DFT results

- Rh2GeSi (#31): r²SCAN Si 3p PDOS per atom integrated over occupied states 2.6, E_F-referenced center of mass of the occupied Si 3p partial DOS -4.09 eV
- Ca2La4Ti5O18 (R-3m): r²SCAN ΔE_hull 54 meV per atom, atomisation energy per atom 6.79 eV atom⁻¹, crystallographic density D_x 5.59 g/cm³
- gadolinium magnesium oxide (Gd2Mg2O5) (#58): r²SCAN crystallographic density D_x 6.01 g/cm³, decomposition energy (negative if stable) 118 meV per atom, atomisation energy per atom 6.12 eV atom⁻¹
- Ba3Be2[B4O9(OH)](BO3) (Cm): HSE calculated E_g^dir 5.19 eV, calculated SOC-corrected band gap 5.19 eV
- Hf2SeS2 (Immm): r²SCAN ε_2 at 0.5 eV excluding the intraband (Drude) term 21, ε_2 at 0.75 eV excluding the intraband (Drude) term 8.6, ε_2 at 1 eV excluding the intraband (Drude) term 6.9, ε_2 at 1.25 eV excluding the intraband (Drude) term 3.8, ε_2 at 1.5 eV excluding the intraband (Drude) term 1.8, ε_2 at 2 eV excluding the intraband (Drude) term 4.5
- TaMnPd6 intermetallic (#123): r²SCAN mean atomic volume 15 Å3/atom
- Rb3CmV2O8 (#164): r²SCAN magnitude of the Cm spin magnetic moment with spin-orbit coupling 6.18 μ_B
- Pb6S2TeSe3 (Cm): HISS mixing enthalpy with respect to P-3m1 Pb3STe2 and P-3m1 Pb3SSe2 6.778 meV per atom
- Pt2RhS6 (C2/m): r2SCAN+rVV10 G 18.1 GPa, elastic modulus (E) 49.3 GPa, lateral contraction ratio ν 0.36, crystallographic density D_x 6.68 g/cm³, bulk modulus 50.0 GPa, universal anisotropy factor A_U 18
- molybdenum oxide (MoO2) (#194): HSE calculated energy gap 1.2 eV
- MoPt2Cu intermetallic (#47): r²SCAN first-neighbor distance r(Pt–Pt) 2.69 Å, Mo–Cu nearest-neighbor distance 2.71 Å
- nickel zinc germanide (Ni6Zn2Ge) (#189), neutral germanium antisite on the nickel site (Ge_Ni) (12-fold site), 27-atom cell, from the pure elements: HSE (remark: doubtful: it includes the strain energy of another functional's geometry) defect formation enthalpy ΔH_f 0.0 eV
- cesium mercury plutonium chloride (CsHgPu2Cl8) (#10): r2SCAN+rVV10 Pu–Cl nearest-neighbor distance 2.57 Å, Hg–Cl nearest-neighbor distance 3.42 Å, Cs–Cl nearest-neighbor distance 3.44 Å
- TiO(SO4) (#15), (021) face, terminated by O (out of TiO), with half a plane of O, S (out of O2S), 2 O, O, Ti, O, half a plane of O and S beneath, from the bulk band edges: HSE surface electron affinity χ 6.8 eV
- silver silicide (Ag3Si2) (#166): HSE lowest Γ-point phonon frequency excluding acoustic modes (imaginary reported as negative) 49.80 1/cm
- MgCdPd3Si (R3m), -0.8% uniaxial strain along [1-100]: MACE-MPA-0 (machine-learned potential) mean atomic volume 16 Å3/atom
- monolayer WSe2 on Re(0001): r2SCAN+rVV10 with HSE06 band edges (remark: this method failed a lab check: a barrier's change between two contacts, against spectra) φ_Bn 0.689 eV, φ_Bp 1.06 eV
- Fm-3m K2Te(110) on I-42d CuGaS2(101): r2SCAN+rVV10 with HSE06 band edges valence band offset E_v(film) − E_v(substrate) -1.03 eV, conduction band offset E_c(film) − E_c(substrate) -0.434 eV
- TlSbTe2 (#166): r2SCAN+rVV10 root-mean-square displacement of Tl along one axis at 0 K 0.045 Å, root-mean-square displacement of Sb along one axis at 0 K 0.046 Å, root-mean-square displacement of Te along one axis at 0 K 0.041 Å
- CaSiN2 (#61): revPBE mean atomic volume 13 Å3/atom [measured: volume = 12.11 Å³/atom (150 K, diffraction)]
- KNaSn2O2F6 (#62): derived from HSE06, and from the study of self-trapping (r2SCAN, with the carrier's self-interaction removed), with any spin-orbit correction calculated E_g (incl. any SOC shift) − STH level depth 1.76 eV
- AlB2N3 (#8), at 5 GPa: r2SCAN+rVV10 calculated energy gap 3.2 eV
- calcium titanium nitride (Ca4TiN4) (#2), self-localized electron: r²SCAN (remark: no self-trapped carrier was found) E_trap 0.00 eV
- lithium calcium chromium fluoride (LiCaCrF6) (#163): r2SCAN+U and HSE06 strongest infrared line wavenumber 514 1/cm, intensity of the strongest IR band 745 km/mol, total infrared absorption intensity 2751 km/mol, ω_LO,max 651 1/cm
- NiTeO4 (#109): r2SCAN+U E_form -1.2 eV atom⁻¹
- TlGeS2 (#62): r2SCAN+rVV10 vibrational Helmholtz energy A_vib at 50 K 29 meV per atom, vibrational Helmholtz energy A_vib at 100 K 22 meV per atom, vibrational Helmholtz energy A_vib at 200 K -4 meV per atom, vibrational Helmholtz energy A_vib at 298 K -41 meV per atom, vibrational Helmholtz energy A_vib at 600 K -196 meV per atom, vibrational Helmholtz energy A_vib at 1000 K -461 meV per atom
- LiErO2 (P21/c): r²SCAN average on-site harmonic force constant for lithium 68 N/m, average on-site harmonic force constant for erbium 284 N/m, average on-site harmonic force constant for oxygen 171 N/m
- Y4PtAg3 intermetallic (#123): r²SCAN yttrium 4d density of states at the Fermi energy per eV per yttrium atom 0.78, platinum 5d density of states at the Fermi energy per eV per platinum atom 0.22, silver 4d density of states at the Fermi energy per eV per silver atom 0.064
- Zr3Rh2Sn3 intermetallic (#189): r²SCAN zirconium 4d density of states at the Fermi energy per eV per zirconium atom 0.81, rhodium 4d density of states at the Fermi energy per eV per rhodium atom 0.50, tin 5s density of states at the Fermi energy per eV per tin atom 0.043, tin 5p density of states at the Fermi energy per eV per tin atom 0.25
- yttrium nickel oxide (YNi7O12) (#204): r2SCAN+U net magnetic moment μ 0.3 μB per atom
- Ag3InAl2Se6 (I-4), (103) surface, ending in 3 Ag over 2 Se, from the bulk band edges: r2SCAN+rVV10 valence band maximum below the vacuum level 5.7 eV
- Pt3Cd intermetallic (#65): r²SCAN G 65.2 GPa, elastic modulus (E) 178 GPa, lateral contraction ratio ν 0.36, crystallographic density D_x 18.1 g/cm³, bulk modulus 215 GPa, universal anisotropy factor A_U 0.67